First-principles data

Hf$_{3}$InP (Cmcm, orthorhombic) | r2SCAN meta-GGA | hull distance 90 meV/atom | cohesive energy E$_{c}$ 5.65 eV per atom | N(E$_{F}$) 0.62 per eV per atom | bare linear specific-heat coefficient γ$_{b}$ 7.35 mJ/(mol K²) | crystal density 10.92 g/cm^3 | SOC-corrected formation energy -0.681 eV per atom
La3IrAu2 (C2/m) | r2SCAN meta-GGA | hull distance 33 meV/atom | cohesive energy E$_{c}$ 5.16 eV per atom | N(E$_{F}$) 0.54 per eV per atom | bare linear specific-heat coefficient γ$_{b}$ 7.56 mJ/(mol K²) | crystal density 9.70 g/cm^3 | SOC-corrected formation energy -0.850 eV per atom
Al$_{2}$Co (Fm$\bar{3}$m, cubic) | r2SCAN meta-GGA | linear CTE α$_{avg}$ (300 K) 9.151 ppm/°C | Grüneisen constant γ at room temperature 1.367 | C$_{p}$ at room temperature 68.55 J/(mol K) | S at 298.15 K 74.73 J/(mol K)
pyrite-type N$_{2}$Pd | r2SCAN meta-GGA | hull distance 433 meV/atom | cohesive energy E$_{c}$ 4.14 eV per atom | N(E$_{F}$) 0.04 per eV per atom | bare linear specific-heat coefficient γ$_{b}$ 0.27 mJ/(mol K²) | crystal density 7.02 g/cm^3
fluorite AmO$_{2}$ | r2SCAN meta-GGA | hull distance 0.0 meV/atom | cohesive energy E$_{c}$ 5.75 eV per atom | N(E$_{F}$) 0.70 per eV per atom | bare linear specific-heat coefficient γ$_{b}$ 4.92 mJ/(mol K²) | crystal density 11.72 g/cm^3 | SOC-corrected formation energy -3.211 eV per atom; vs experiment: density = 11.68 g/cm³ (cubic, 298 K), formation enthalpy = -932.3 kJ/mol (298 K, solution calorimetry)
Hf$_{3}$Ni$_{12}$Zn (P4/mmm, tetragonal) | r2SCAN meta-GGA | hull distance 17 meV/atom | cohesive energy E$_{c}$ 5.17 eV per atom | N(E$_{F}$) 0.26 per eV per atom | bare linear specific-heat coefficient γ$_{b}$ 9.8 mJ/(mol K²) | crystal density 11.11 g/cm^3 | SOC-corrected formation energy -0.396 eV per atom
CePdSe$_{3}$Tl (P2$_{1}$/m, monoclinic) | r2SCAN+rVV10 | hull distance 102 meV/atom | cohesive energy E$_{c}$ 4.29 eV per atom | N(E$_{F}$) 0.27 per eV per atom | bare linear specific-heat coefficient γ$_{b}$ 3.78 mJ/(mol K²) | crystal density 6.89 g/cm^3 | SOC-corrected formation energy -1.062 eV per atom
AgSn$_{8}$Sr$_{4}$ (Pmm2, orthorhombic) | r2SCAN meta-GGA | hull distance 116 meV/atom | cohesive energy E$_{c}$ 3.22 eV per atom | N(E$_{F}$) 0.52 per eV per atom | bare linear specific-heat coefficient γ$_{b}$ 16.0 mJ/(mol K²) | crystal density 5.72 g/cm^3 | SOC-corrected formation energy -0.448 eV per atom
AgGa$_{3}$Zr$_{3}$ (C2/m, monoclinic) | r2SCAN meta-GGA | hull distance 77 meV/atom | cohesive energy E$_{c}$ 4.61 eV per atom | N(E$_{F}$) 0.56 per eV per atom | bare linear specific-heat coefficient γ$_{b}$ 9.17 mJ/(mol K²) | crystal density 7.41 g/cm^3
BaCu$_{10}$Sr (Pmmm, orthorhombic) | r2SCAN meta-GGA | hull distance 37 meV/atom | cohesive energy E$_{c}$ 3.56 eV per atom | N(E$_{F}$) 0.45 per eV per atom | bare linear specific-heat coefficient γ$_{b}$ 12.8 mJ/(mol K²) | crystal density 7.38 g/cm^3
Ca$_{2}$Ge$_{3}$Zn (Pmm2, orthorhombic) | r2SCAN meta-GGA | hull distance 64 meV/atom | cohesive energy E$_{c}$ 3.41 eV per atom | N(E$_{F}$) 0.28 per eV per atom | bare linear specific-heat coefficient γ$_{b}$ 3.96 mJ/(mol K²) | crystal density 4.53 g/cm^3
MoZnZr$_{6}$ (I4/mmm, tetragonal) | r2SCAN meta-GGA | hull distance 38 meV/atom | cohesive energy E$_{c}$ 5.22 eV per atom | N(E$_{F}$) 0.81 per eV per atom | bare linear specific-heat coefficient γ$_{b}$ 15.28 mJ/(mol K²) | crystal density 7.06 g/cm^3
VMoSi3Ge (Cm) | PBEsol+DMFT | Sommerfeld coefficient 6.006 mJ/(mol K²)
InPd$_{3}$ (Pm$\bar{3}$m, cubic) | r2SCAN meta-GGA | isochoric heat capacity C$_{V}$ at T = 50 K 40.4 J/(mol K) | isochoric heat capacity C$_{V}$ at T = 100 K 75.6 J/(mol K) | isochoric heat capacity C$_{V}$ at T = 200 K 92.8 J/(mol K) | isochoric heat capacity C$_{V}$ at T = 298 K 96.4 J/(mol K) | isochoric heat capacity C$_{V}$ at T = 600 K 98.8 J/(mol K) | isochoric heat capacity C$_{V}$ at T = 1000 K 99.6 J/(mol K)
MnNiP (P$\bar{6}$2m, hexagonal) | r2SCAN meta-GGA | lattice vibrational entropy at 50 K 3.6 J/(mol K) | lattice vibrational entropy at 100 K 18.9 J/(mol K) | lattice vibrational entropy at 200 K 52.2 J/(mol K) | lattice vibrational entropy at 298 K 77.7 J/(mol K) | lattice vibrational entropy at 600 K 126.9 J/(mol K) | lattice vibrational entropy at 1000 K 164.4 J/(mol K)
Ni5SiAs (P4/mmm) | PBEsol+DMFT | Sommerfeld coefficient 12.278 mJ/(mol K²)
FeSbSe (P2$_{1}$/c, monoclinic) | r2SCAN meta-GGA | lattice vibrational entropy at 50 K 5.1 J/(mol K) | lattice vibrational entropy at 100 K 23.4 J/(mol K) | lattice vibrational entropy at 200 K 59.7 J/(mol K) | lattice vibrational entropy at 298 K 86.1 J/(mol K) | lattice vibrational entropy at 600 K 135.9 J/(mol K) | lattice vibrational entropy at 1000 K 173.7 J/(mol K)
Pd2Sn with Cu on 8 of 16 Pd sites | r2SCAN meta-GGA (remark: it fails the test of stability) | volume change on formation from the elements -10.60 % | formation enthalpy -0.2647 eV/atom | energy relative to competing phases 0.1186 eV/atom
Fe3B (I-42m), -1.2% biaxial strain in the (100) plane | PBEsol+DMFT | Sommerfeld coefficient 41.08 mJ/(mol K²)
HfMnSi (Pnma, orthorhombic) | r2SCAN meta-GGA | lattice vibrational entropy at 50 K 5.4 J/(mol K) | lattice vibrational entropy at 100 K 22.5 J/(mol K) | lattice vibrational entropy at 200 K 56.1 J/(mol K) | lattice vibrational entropy at 298 K 81.3 J/(mol K) | lattice vibrational entropy at 600 K 130.5 J/(mol K) | lattice vibrational entropy at 1000 K 168.0 J/(mol K)
wurtzite MgO (P63mc) | r2SCAN meta-GGA | isochoric heat capacity C$_{V}$ at T = 50 K 2.4 J/(mol K) | isochoric heat capacity C$_{V}$ at T = 100 K 10.0 J/(mol K) | isochoric heat capacity C$_{V}$ at T = 200 K 26.2 J/(mol K) | isochoric heat capacity C$_{V}$ at T = 298 K 36.0 J/(mol K) | isochoric heat capacity C$_{V}$ at T = 600 K 45.6 J/(mol K) | isochoric heat capacity C$_{V}$ at T = 1000 K 48.2 J/(mol K); vs experiment: MgO (Fm-3m): heat capacity = 38 J/(mol K) (293 K)
GeRu (R$\bar{3}$m, rhombohedral) | PBEsol+DMFT | Sommerfeld coefficient 9.038 mJ/(mol K²)
AlMnO$_{5}$Y (Pbam, orthorhombic) | r2SCAN+U | isochoric heat capacity C$_{V}$ at T = 50 K 9.6 J/(mol K) | isochoric heat capacity C$_{V}$ at T = 100 K 39.2 J/(mol K) | isochoric heat capacity C$_{V}$ at T = 200 K 101.6 J/(mol K) | isochoric heat capacity C$_{V}$ at T = 298 K 140.0 J/(mol K) | isochoric heat capacity C$_{V}$ at T = 600 K 180.8 J/(mol K) | isochoric heat capacity C$_{V}$ at T = 1000 K 192.0 J/(mol K)
B$_{2}$HfW (Amm2, orthorhombic) | r2SCAN meta-GGA | hull distance 99 meV/atom | cohesive energy E$_{c}$ 7.38 eV per atom | N(E$_{F}$) 0.15 per eV per atom | bare linear specific-heat coefficient γ$_{b}$ 1.40 mJ/(mol K²) | crystal density 14.01 g/cm^3 | SOC-corrected formation energy -0.699 eV per atom
AlGaRh (I4mm, tetragonal) | r2SCAN meta-GGA | hull distance 87 meV/atom | cohesive energy E$_{c}$ 4.65 eV per atom | N(E$_{F}$) 0.28 per eV per atom | bare linear specific-heat coefficient γ$_{b}$ 1.98 mJ/(mol K²) | crystal density 7.90 g/cm^3
Ag$_{2}$Ga$_{4}$Mg$_{3}$ (C2/m, monoclinic) | r2SCAN meta-GGA | hull distance 26 meV/atom | cohesive energy E$_{c}$ 2.60 eV per atom | N(E$_{F}$) 0.27 per eV per atom | bare linear specific-heat coefficient γ$_{b}$ 5.76 mJ/(mol K²) | crystal density 5.67 g/cm^3
Cu$_{2}$Pd$_{8}$Te (C2/m, monoclinic) | r2SCAN meta-GGA | hull distance 23 meV/atom | cohesive energy E$_{c}$ 4.03 eV per atom | N(E$_{F}$) 0.51 per eV per atom | bare linear specific-heat coefficient γ$_{b}$ 13.3 mJ/(mol K²) | crystal density 11.18 g/cm^3 | SOC-corrected formation energy -0.131 eV per atom
Hf3Ti2In4 (C2/m) | r2SCAN meta-GGA | hull distance 37 meV/atom | cohesive energy E$_{c}$ 4.44 eV per atom | N(E$_{F}$) 0.50 per eV per atom | bare linear specific-heat coefficient γ$_{b}$ 10.62 mJ/(mol K²) | crystal density 9.74 g/cm^3 | SOC-corrected formation energy -0.219 eV per atom
Hf2NbGe2 (P4/mbm) | r2SCAN meta-GGA | hull distance 0.0 meV/atom | cohesive energy E$_{c}$ 6.13 eV per atom | N(E$_{F}$) 0.36 per eV per atom | bare linear specific-heat coefficient γ$_{b}$ 4.30 mJ/(mol K²) | crystal density 10.98 g/cm^3 | SOC-corrected formation energy -0.748 eV per atom
α-Rb$_{2}$Te | r2SCAN+rVV10 | isochoric heat capacity C$_{V}$ at T = 50 K 55.2 J/(mol K) | isochoric heat capacity C$_{V}$ at T = 100 K 68.7 J/(mol K) | isochoric heat capacity C$_{V}$ at T = 200 K 73.2 J/(mol K) | isochoric heat capacity C$_{V}$ at T = 298 K 74.1 J/(mol K) | isochoric heat capacity C$_{V}$ at T = 600 K 74.7 J/(mol K) | isochoric heat capacity C$_{V}$ at T = 1000 K 74.7 J/(mol K)
RhZn2Al (I-4m2) | r2SCAN meta-GGA | hull distance 86 meV/atom | cohesive energy E$_{c}$ 3.49 eV per atom | N(E$_{F}$) 0.31 per eV per atom | bare linear specific-heat coefficient γ$_{b}$ 2.96 mJ/(mol K²) | crystal density 7.93 g/cm^3
BiCoGaLa$_{2}$ (P4/mmm, tetragonal) | r2SCAN+rVV10 | hull distance 128 meV/atom | cohesive energy E$_{c}$ 4.47 eV per atom | N(E$_{F}$) 0.44 per eV per atom | bare linear specific-heat coefficient γ$_{b}$ 5.20 mJ/(mol K²) | crystal density 7.95 g/cm^3 | SOC-corrected formation energy -0.663 eV per atom